Computed values

formula & symmetry & theory & r2SCAN gap with the coupling [eV] & experimental value \\
\hline
lanthanum orthotellurate & #150 & r2SCAN + SOC & 3.58 & La2TeO6 (P212121): band gap = 4.3 eV (powder, diffuse reflectance) \\